Within r2SCAN, La4Sn2Bi [I-42d] is found to have a modulus of elasticity in shear of 26.0 GPa, an E-modulus of 66.6 GPa, a Poisson's ratio of 0.28, a theoretical density of 6.94 g/cm³, an inverse volume compressibility of 50.0 GPa and a universal anisotropy of 0.19.

Within HSE06, Rb2FrAs [Cmcm] is found to have a calculated Eg^SOC of 0.00 eV.

Within r2SCAN, CuCo [R-3m] is found to have an orbital-resolved DOS at EF for Co 3d (eV⁻¹ per Co atom) of 0.66 and an orbital-resolved DOS at EF for Cu 3d (eV⁻¹ per Cu atom) of 0.12.

IrMg [Pm-3m] was studied in r2SCAN, where its Fermi-level DOS including spin-orbit effects equals 0.80 per eV per atom and its E_coh with spin-orbit coupling equals 4.32 eV per atom.

B11C12N9 [Pm] was studied in r2SCAN, where its ΔEf equals -0.7 eV per atom.

TaAlF5 [Immm] was studied in mBEEF (remark: doubtful: it includes the strain energy of another functional's geometry), where its ΔEf equals -2.6 eV per atom.

Mn2BaSb2 [I4/mmm] was studied in HSEsol, where its Debye temperature equals 213 K. Measurements on it find a Debye temperature of 207 K (tetragonal ThCr2Si2-type, calorimetric, PPMS calorimetry).

BiTi6Hf [Amm2] was studied in r2SCAN, where its ΔEf equals 0.0 eV per atom.

Within HSE06, PdBaSeO6 [P312] is found to have a calculated direct gap Eg^dir of 3.24 eV and a calculated Eg^SOC of 3.19 eV.

Within r2SCAN, Al3Fe4Mn [I4/mmm] is found to have a ΔEf of -0.1 eV per atom.

trigonal MgO2H2 (0001) on hexagonal ZnO (0001)B, coincidence cell 3 was studied in r²SCAN+rVV10, where its work of separation per unit area equals 1.12 J/m^2 and its minimum interfacial distance equals 1.56 Å.

ZnAuNb2 [P21/m] was studied in r2SCAN, where its mean Nb Bader volume equals 15.7 Å3, its mean Au Bader volume equals 21.7 Å3 and its mean Zn Bader volume equals 13.7 Å3.

CuCa [P63/mmc] was studied in HSEsol, where its atomic volume equals 27 Å³/atom.

PtSiP [P21] was studied in r2SCAN, where its energy separation between the two highest valence bands equals 0.00 eV.

A Rb vacancy in Na2RbBO3 [Pmmn] was studied in r²SCAN with HSE06 band edges (remark: further charges may be stable), where its ZPL energy for electron capture by the 0 charge state equals 3.43 eV, its E_rel (e⁻ capture at q = 0) equals 0.92 eV, its avg. phonon energy (e⁻ capture at q = 0) equals 73 meV, its Huang–Rhys factor (lower bound) for electron capture in the 0 charge state equals 12.6, its classical barrier for electron capture by multiphonon emission at a center of charge 0 equals 1.70 eV and its emission maximum assuming radiative electron capture by a center of charge 0 equals 2.51 eV.

Within r²SCAN shifted to the HSE06 gap, Ir2Cs3H9 [P63/mmc] is found to have an ordinary refractive index at 589 nm of 1.80 and an index of refraction for c-polarized light (589 nm) of 1.96.

The (001) surface of Rb4Zr6CCl18 [C2/m] (ending in Rb2Cl6 over 3 Zr, from the bulk band edges) was studied in HSE06, where its surface electron affinity χ equals 3.3 eV.

Zn on Ga's site in Mg2GaSbN4 [Pmn21] (in equilibrium with the phases into which the crystal would decompose) was studied in r²SCAN with HSE06 band edges, where its formation energy at the VBM for charge state +1 equals 2.37 eV, its formation energy at the VBM for charge state 0 equals 1.66 eV and its formation energy at the VBM for charge state -1 equals 2.63 eV.

Within r2SCAN, Al2Ga2Co3 [R-3m] is found to have a current spin polarization P (majority minus minority) of 0.00 %, a lowest intraband plasma frequency over all polarization directions of 2.30 eV, a maximum plasma frequency over all directions of 3.42 eV, a ρλ product of 18.8 10⁻¹⁶ Ω m², a resistivity–mean free path product along the most favorable axis of 15.9 10⁻¹⁶ Ω m² and a resistivity–mean free path product along the least favorable axis of 29.6 10⁻¹⁶ Ω m².

Within r2SCAN, NbMgSr2O6 [Fm-3m] is found to have an imaginary part of the interband dielectric function at 3 eV of 0.04 and an imaginary part of the interband dielectric function at 5 eV of 5.4.

CuMoO2 [R-3m] (temperature: 300) was studied in Boltzmann equation in r²SCAN+U, where its average frequency-normalised phonon broadening at 300 K from r2SCAN+U Boltzmann transport calculations equals 0.73 % and its coherence fraction κC/κL at 300 K (r2SCAN+U, BTE) equals 0.36 %.

Tin-119 Mössbauer spectra of Sn2ZnSe4 [C2] was studied in r²SCAN+rVV10, where its average Mössbauer isomer shift (IS) referenced to CaSnO3 or SnO2 equals 2.58 mm/s.

BeAg2SiSe4 [I-4] was studied in HSE06, where its calculated bandgap equals 2.5 eV.

Within HSE06, BaV3(BO3)4 [P1] is found to have a calculated bandgap of 1.3 eV.

Ga2Na6As3P [Cm] was studied in PBEsol, where its atomic volume equals 24 Å³/atom.

Within r2SCAN, Ag3Cr2O8 [Cmce] is found to have a ΔEf of -1.2 eV per atom.

Ba3OSeS [P21/m] was studied in r²SCAN+rVV10, where its bulk-to-shear modulus ratio equals 1.61, its longitudinal elastic wave velocity (vl) equals 3.21 km/s, its vt equals 1.87 km/s, its average acoustic velocity equals 2.07 km/s, its Debye temperature equals 191 K and its minimum lattice contribution to the thermal conductivity equals 0.37 W/mK.

Within HSE06 with spin–orbit coupling, MgNaAs [P4/nmm] is found to have an intrinsic thermopower at 900 K of -639 μV K⁻¹.

Se vacancy in Cu3NbSe2S2 [Cmm2] was studied in r²SCAN with HSE06 band edges, where its unpaired-spin count for q = +1 equals 1, its unpaired-spin count for q = 0 equals 0.00 and its unpaired-spin count for q = -1 equals 1.

I-42d CuInSe2(101) on I-42d CuAlSe2(101), fit 3 was studied in HSE06 (remark: this method missed its lab check), where its barrier height for holes going from CuInSe2 to CuAlSe2 equals 0.15 eV and its barrier height for electrons going from CuAlSe2 to CuInSe2 equals -1.42 eV.

Within r2SCAN, ZnPtNi14 [Amm2] is found to have a product of resistivity and electron mean free path along the least favourable axis of 8.86 ×10⁻¹⁶ Ω m² and a degree of transport spin polarisation of 57 %.

Within MACE-MPA-0 (machine-learned potential), HfZr3O8 [R-3m] is found to have a single-crystal elastic constant C44 of 158.9 GPa, a ν_VRH of 0.335, an aggregate compressional wave velocity VP of 7.023 km/s, an aggregate shear-wave velocity VS of 3.497 km/s and a θD from elastic constants of 520.6 K.